Simulation summary

At the TPSS level, GeO<sub>8</sub>TiZr<sub>2</sub> (space group C222, #21) shows a calculated E<sub>g</sub> of 2.97 eV.
According to r2SCAN with HSE06 band edges, antisite zinc on the selenium sublattice in BeSe<sub>4</sub>Zn<sub>3</sub> (space group P-43m, #215) has a zero-phonon line for electron capture in charge state +1 of 1.50 eV, a relaxation energy E<sub>rel</sub> (electron capture, initial charge +1) of 0.76 eV, an avg. phonon energy (e⁻ capture at q = +1) of 24 meV, a lower bound on the Huang–Rhys factor S for electron capture in charge state +1 of 32.2, a classical barrier for nonradiative electron capture in the +1 charge state of 0.18 eV and a peak emission energy E<sub>em</sub> for electron capture at charge +1 (if radiative) of 0.74 eV.
According to r²SCAN, Al<sub>3</sub>Ca<sub>3</sub>N<sub>5</sub> (space group P-1, #2) has a C45 of 8.9 GPa, a C46 of -25.0 GPa and a C56 of -13.3 GPa.
According to r2SCAN+rVV10, BiSiTe<sub>3</sub> (space group P-31m, #162) has a V/N of 33.7 Å3/atom.
At the r²SCAN level, MgCrN2 (space group P63/mmc) (at 300 K) shows an a-axis κ<sub>ph</sub> within one 100 nm crystallite of 36 W/(m·K), a κ<sub>L</sub> ∥ b (within one 100 nm grain) of 36 W/(m·K) and a c-axis κ<sub>ph</sub> within one 100 nm crystallite of 19 W/(m·K).
According to r2SCAN+U, LaMnO<sub>6</sub>SrTi (space group P1, #1) has a first-neighbor distance r(Ti–O) of 1.85 Å, a first-neighbor distance r(Mn–O) of 1.93 Å, a first-neighbor distance r(La–O) of 2.39 Å and a first-neighbor distance r(Sr–O) of 2.46 Å.
According to r²SCAN, InMgSn<sub>2</sub>Sr (space group I-4m2, #119) has a calculated E<sub>g</sub> of 0.00 eV.
At the r2SCAN on a learned potential's paths level, La migration by the vacancy mechanism in LaPtSn (space group P-62m) (path: the easiest) shows a diffusion barrier of 2.04 eV.
At the r²SCAN level, Co<sub>5</sub>Fe<sub>11</sub> (space group Pm-3m, #221) shows a magnetic moment of 2.40 μ_B/atom.
According to r2SCAN+U, Ga<sub>4</sub>O<sub>9</sub>V<sub>2</sub> (space group P-3c1, #165) (at T = 300 K) has a phonon frequency at 50% of cumulative κ<sub>lat</sub> (grain size 100 nm) of 99 1/cm and a phonon frequency at 90% of cumulative κ<sub>lat</sub> (grain size 100 nm) of 232 1/cm.
According to r2SCAN+rVV10, Rh<sub>2</sub>Se<sub>3</sub>Si (space group Pm, #6) has a D<sub>calc</sub> of 7.27 g/cm^3, an energy above the convex hull of competing phases of 25 meV/atom, an E<sub>coh</sub> per atom of 4.67 eV atom⁻¹ and a density of states at the Fermi energy of 0.19 per eV per atom.
At the r²SCAN level, CaSi<sub>2</sub>Zn<sub>2</sub> (space group I4/mmm, #139) shows an imaginary part of the interband dielectric function at 3 eV of 25 and an imaginary part of the interband dielectric function at 5 eV of 7.6.
At the r²SCAN level, Cu<sub>4</sub>MnSe<sub>4</sub> (space group I-42m, #121) shows a shear modulus of 26 GPa and a tensile modulus of 69 GPa.
At the r2SCAN+U shifted to the HSE06 gap level, F<sub>6</sub>FeGeRb<sub>2</sub> (space group Immm, #71) shows a zero-frequency electronic refractive index of 1.64, a high-frequency dielectric constant ε<sub>∞</sub> of 2.69, a real part of the complex refractive index at 589 nm of 1.67, a long-wavelength birefringence of 0.005, a birefringence Δn at 589 nm of 0.006 and a V<sub>d</sub> of 32.
According to rev-vdW-DF2, AgF (space group Cmcm) has a magnetic moment of 0.00 μ_B/atom.
According to r²SCAN, BaCaSi (space group P4/nmm) (at 600 K) has an a-axis κ<sub>ph</sub> within one 100 nm crystallite of 1.2 W/(m·K), a κ<sub>L</sub> ∥ b (within one 100 nm grain) of 1.2 W/(m·K) and a c-axis κ<sub>ph</sub> within one 100 nm crystallite of 0.56 W/(m·K).
At the r²SCAN level, GaNaOS (space group Pmc2<sub>1</sub>, #26) shows a m<sub>e</sub>* along a of 0.23 m₀, an electron effective mass along the b axis of 0.37 m₀ and an electron effective mass m<sub>e</sub>* along the c direction of 0.38 m₀.
According to r²SCAN, AgAuGaMg (space group F-43m, #216) has a V/N of 16.9 Å3/atom.
According to r²SCAN, Ca3Zn (space group Cmcm) has a calculated E<sub>g</sub> of 0.00 eV.
As measured, Ir (Fm-3m) has a volume of 14.15 Å³/atom (diffraction). At the HSE06 level, Ir (space group I4/mmm, #139) shows a V/N of 14.6 Å3/atom.
At the r²SCAN level, Sn<sub>3</sub>Zr (space group Cmcm, #63) shows an imaginary part of the interband dielectric function at 3 eV of 20 and an imaginary part of the interband dielectric function at 5 eV of 9.0.
According to HSE06 with spin–orbit coupling, the Si<sub>1−x</sub>Ge<sub>x</sub> (x = 0.5625)/Si<sub>1−x</sub>Ge<sub>x</sub> (x = 0.875) heterojunction (substrate: Si<sub>0.25</sub>Ge<sub>0.75</sub>(001)) has a conduction-band offset (second layer minus the first layer) of 0.253 eV, a valence-band offset (first layer minus the second layer) of -0.251 eV, a calculated band gap E<sub>g</sub> of the first layer of 0.855 eV and a calculated band gap E<sub>g</sub> of the second layer of 0.856 eV.
At the r²SCAN level, O<sub>3</sub>Sm<sub>2</sub> (space group Ia-3, #206) shows a splitting of the top two valence bands of 0.00 eV.
When Co2CrGa (Fm-3m) is measured, the volume is 12.23 Å³/atom (diffraction). According to r²SCAN, Co<sub>2</sub>CrGa (space group P4/mmm, #123) has a V/N of 11.5 Å3/atom.